Calculated properties

crystal  symmetry  case  expt.  method  remark  result
Ba3Sb2S7  #15  calculated at 600 K  -  r2SCAN+rVV10  -  lattice component of thermal conductivity (κl) 0.64 W m⁻¹ K⁻¹; κL (isotopically pure) 0.64 W m⁻¹ K⁻¹; κph with boundary scattering for 100 nm grains 0.55 W m⁻¹ K⁻¹; lattice heat diffusivity 0.45 mm²/s; isochoric volumetric heat capacity 1.41 MJ/(m³ K); heat-capacity-weighted anharmonic linewidth (% of frequency) 6.4
YCo4B  #191  -  ordered moment = 0.6 μB (powder, for Co, neutron diffraction), saturation moment per atom = 0.443 μB  DFT-r2SCAN  the magnetic order is undecided  largest atom-resolved magnetic moment 1.97 μB; saturation magnetisation μ_0M_s 0.76 T; magnitude of the spin polarisation of the Fermi-level density of states 48 %
InGaZnO4  #10  defect pair of antisite zinc on the gallium sublattice and a magnesium-on-zinc substitution (Zn_Ga–Mg_Zn), ordered alloy  -  DFT-HSE06  -  magnetic moment (q = 0) 1 μB; magnetic moment (q = -1) 0 μB
KCu2Se2  #139  -  -  DFT-r2SCAN  -  intensity reflection coefficient at 450 nm 10 %; intensity reflection coefficient at 550 nm 20 %; intensity reflection coefficient at 633 nm 13 %; intensity reflection coefficient at 650 nm 12 %
sulvanite Cu3VS4  -  -  density = 3.94 g/cm³ (sulvanite, calculated from cell, X-ray)  DFT-r2SCAN  -  modulus of rigidity 27.9 GPa; Young's modulus 69.9 GPa; Poisson's ratio 0.25; mass density 3.95 g/cm^3; modulus of hydrostatic compression 46.7 GPa; AU 0.47
LuPaO4  #123  -  -  DFT-r2SCAN  -  average volume per atom 12.5 Å^3/atom
Pt2Si  #194  -  -  SCAN  -  DOS within ~0.2 eV of EF 0.325 states/eV per atom
Zn6InGa8  #148  -  -  DFT-r2SCAN  -  D(EF) 0.30 per eV per atom
VSF3  #14  -  -  r2SCAN+U  -  minimum V–F interatomic distance 1.80 angstrom; first-neighbor distance r(S–S) 1.90 angstrom
La3Al4Sn2  C2/m  -  -  DFT-r2SCAN  -  hyperbolic spectral bandwidth Δ(ħω) 0.00 eV; average interband ε₂ between 800 and 2500 nm 25
4H-SnS2  P63mc  -  -  r2SCAN+rVV10  -  in-plane (ab) electron effective mass 0.36 m_e; electron effective mass along [001] 0.63 m_e
LuMnO3  #62  lead-on-manganese substitution (Pb_Mn), 25% Pb-doped  -  DFT-r2SCAN  -  a 5.547 angstrom; unit-cell edge length b 8.707 angstrom; c lattice constant 5.083 angstrom; average of the 6 shortest interatomic distances from the doping site 2.489 angstrom; relative change in mean atomic volume 11.73 %
Ca2CuAuN  #123  -  -  BLYP  -  DOS within ~0.2 eV of EF 0.428 states/eV per atom
AgCuAl2S4  #121  -  -  r2SCAN + SOC  -  spin-orbit-induced spin splitting in the valence band 0.00 meV; α (VB spin splitting) 0.05 eV Å; conduction-band spin splitting 0.00 meV
Nb3Ru5B2  #127  (100)-oriented surface  -  DFT-r2SCAN  -  r2SCAN E_ads(H2O, molecular) -1.06 eV
FeSi2  Pnma  -  FeSi2 (β, orthorhombic, Cmce): density = 4.93 g/cm³ (X-ray)  DFT-r2SCAN  -  mass density 5.02 g/cm^3; signed distance to the hull of all other phases (positive above) 85 meV atom⁻¹; cohesive energy of the solid 4.86 eV atom⁻¹
K2BeGeTe4  I-4  -  -  PET-OMat-S (machine-learned potential)  -  lowest optical phonon frequency at Γ (imaginary shown as negative) 36.15 1/cm
VNiP  Pnma  -  -  DFT-r2SCAN  -  modulus of rigidity 106 GPa; Young's modulus 267 GPa; Poisson's ratio 0.25; mass density 6.67 g/cm^3; modulus of hydrostatic compression 180 GPa; AU 0.17
MgAl2Se4  P-42m  -  -  DFT-r2SCAN  -  conduction-band effective mass 0.23 m_e
YSi3N5  #19  interstitial nitrogen (N_i), at the chemical potential limit most favorable to the defect  -  r2SCAN with HSE06 band edges  -  defect formation energy at mid-gap 4.40 eV
Sc11Cu4In9  #65  -  -  DFT-r2SCAN  -  mean atoms-in-molecules (AIM) basin volume for Sc 12.7 Å^3; mean atoms-in-molecules (AIM) basin volume for Cu 21.4 Å^3; mean atoms-in-molecules (AIM) basin volume for In 29.5 Å^3
Ru6Pt  #164  nickel-on-platinum substitution (Ni_Pt), 12.5% Ni-doped  -  vdW-DF2  -  DOS within ~0.4 eV of EF 0.935 states/eV per atom
Cd2BeO3  Cmc21  N on O's site, site 8b at 0.14 0.19 0.55  -  DFT-HSE06  -  ε(+1/0) − Ev 0.78 eV; Ec − ε(+1/0) 1.37 eV; ε(0/-1) − Ev 1.57 eV; Ec − ε(0/-1) 0.58 eV
Y2SnS4  #12  -  -  r2SCAN and r2SCAN+rVV10  -  ε∞ 7.20; lattice contribution to the static dielectric constant 35.4; refractive index (RI) 2.68; double refraction 0.262; sub-bandgap reflectance 0.209; high-frequency polarizability α∞ 29.4 Å³ per formula unit
CoGaCrO4  #91  -  -  DFT-HSE06  -  calculated direct gap Eg^dir 3.96 eV
Tl2Bi  #164  -  -  DFT-PBEsol  -  compression modulus 39 GPa
body-centered cubic Ta(110)/cubic KMgF3(100)  -  -  -  r2SCAN+rVV10 with HSE06 band edges  this method failed a lab check: a barrier's change between two metals on one substrate  Schottky barrier to the conduction band 3.02 eV; Schottky barrier to the valence band 6.78 eV
Sr2Cu6Sb5  #139  -  -  DFT-r2SCAN  -  formation energy from the elements -0.33 eV atom⁻¹
wurtzite ZnS  #186  -  ZnS (sphalerite, F-43m): formation enthalpy = -202.9 kJ/mol (298 K)  DFT-r2SCAN  -  formation energy from the elements -0.98 eV atom⁻¹
Bi2O2Te0.25Se0.75  #139  configurationally random alloy  -  DFT-HSE06  -  bandgap to the lowest conduction state at the zone-edge wave vector (0.5, 0.5, 0) 1.14 eV
CaYGa2  #225  -  -  DFT-r2SCAN  -  Bader partial charge averaged over Ca sites 1.29 e; Bader partial charge averaged over Y sites 1.49 e; Bader partial charge averaged over Ga sites -1.39 e
Ag6W3O8(TeO3)4  #15  vacancy on the tellurium sublattice (V_Te), 8f site at (0.23, 0.37, 0.65), in equilibrium with the host's decomposition products  -  r2SCAN with HSE06 band edges  -  defect formation energy at mid-gap 1.04 eV